Simulation summary

tetragonal rubidium potassium thallium telluride (RbKTl2Te4) (I422) | DFT-HSE06 | calculated band gap 0.71 eV
tetragonal intermetallic Fe8Zn (I4/mmm) | DFT-r2SCAN | calculated band gap 0.00 eV
monoclinic magnesium cobalt diphosphate (MgCoP2O7) (C2) | DFT-HSE06 | calculated band gap 5.02 eV
rhombohedral zirconium(IV) sulfide (ZrS2) (R-3m) | DFT-HSE06 | calculated band gap 1.59 eV [measured: ZrS2 (1T, P-3m1): band gap = 1.7 eV]